Values from experiment

NdIr5 (P6/mmm, 6 atoms per cell, diffraction) by measurement -> unit cell volume 106.3 Å³
BaSi2 (P-3m1, Z = 1, diffraction) by measurement -> unit cell volume 75.6 Å³